LiNdAs2 (space group P4/nmm, No. 129); DFT-PBE; ΔEf -1.01 eV atom⁻¹
HfGeTe (space group P4/nmm); r2SCAN+rVV10; ΔEf -0.77 eV atom⁻¹
sulvanite-type copper tantalum telluride; DFT-PBE; ΔEf -0.26 eV atom⁻¹
CsKCuSb (space group Cmcm); r2SCAN+rVV10; ΔEf -0.42 eV atom⁻¹
ZnCrSe2 (space group P3m1, No. 156); DFT-r2SCAN; ΔEf -0.63 eV atom⁻¹
Rb3AuPb4 (space group P-4m2, No. 115); r2SCAN+rVV10; ΔEf -0.29 eV atom⁻¹
Cs2Cu3Se3 (space group Cm, No. 8); DFT-PBEsol; ΔEf -0.52 eV atom⁻¹
Co2O3 (cobalt(III) oxide) (space group R-3c, No. 167); DFT-PBEsol (remark: doubtful: it includes the strain energy of another functional's geometry); ΔEf -1.17 eV atom⁻¹
LaTe3 (lanthanum tritelluride) (space group Cmcm, No. 63); optB86b-vdW; ΔEf -1.10 eV atom⁻¹
Ni2SbTe (space group P-6m2, No. 187); DFT-r2SCAN; ΔEf -0.20 eV atom⁻¹
hexagonal close-packed rhenium; DFT-PBE; ΔEf 0.00 eV atom⁻¹
Mg4GeSiO8 (space group P3m1, No. 156); DFT-PBEsol; ΔEf -2.63 eV atom⁻¹
NaGe2 (space group P-3m1, No. 164); PET-OMAD-S (machine-learned potential); ΔEf -0.06 eV atom⁻¹
Gd2CSe (space group R-3m, No. 166); DFT-r2SCAN; ΔEf -1.30 eV atom⁻¹
LiTl2VO4 (space group Cmc21, No. 36); r2SCAN+rVV10; ΔEf -1.95 eV atom⁻¹
simmonsite (Na2LiAlF6); r2SCAN+rVV10; ΔEf -3.47 eV atom⁻¹
ZrTaN3 (space group Pnma); DFT-r2SCAN; ΔEf -1.50 eV atom⁻¹
PaAlSi2 (space group P-3m1); DFT-r2SCAN; ΔEf -0.34 eV atom⁻¹
PbFe2Te4 (space group C2/m, No. 12); r2SCAN+rVV10; ΔEf -0.08 eV atom⁻¹
KAuCd4As2 (space group R-3m, No. 166); DFT-r2SCAN; ΔEf -0.35 eV atom⁻¹
B2 ScAg; DFT-PBE; ΔEf -0.28 eV atom⁻¹; vs experiment: formation enthalpy = -52.5 kJ/mol
trigonal dititanium carbide (space group R-3m, No. 166); DFT-PBE; ΔEf -0.68 eV atom⁻¹
BiPtTe (space group P213, No. 198); DFT-r2SCAN; ΔEf -0.36 eV atom⁻¹
Mg2CoO3 (space group Immm, No. 71); DFT-r2SCAN; ΔEf -2.32 eV atom⁻¹
NaCuMn3Se4 (space group Cmme, No. 67); DFT-r2SCAN; ΔEf -0.84 eV atom⁻¹
BiBr3 (space group Pnma); r2SCAN+D4; ΔEf -0.78 eV atom⁻¹; vs experiment: BiBr3 (P21/c): formation enthalpy = -271.96 kJ/mol (298 K)
Y3RhP (space group Cmcm); DFT-r2SCAN; ΔEf -1.00 eV atom⁻¹
Ti2WRu3 (space group P4/mmm); DFT-PBEsol; ΔEf -0.42 eV atom⁻¹
KGd4O2N3 (space group R-3m, No. 166); DFT-r2SCAN; ΔEf -2.23 eV atom⁻¹
WTa2Pt (space group P4/mmm); DFT-PBE; ΔEf -0.28 eV atom⁻¹
GeSiC2 (space group P-4m2); PET-MAD-S 1.6+D3(BJ) (machine-learned potential); ΔEf -0.01 eV atom⁻¹
RaAuH2 (space group P4/mbm); DFT-r2SCAN; ΔEf -0.41 eV atom⁻¹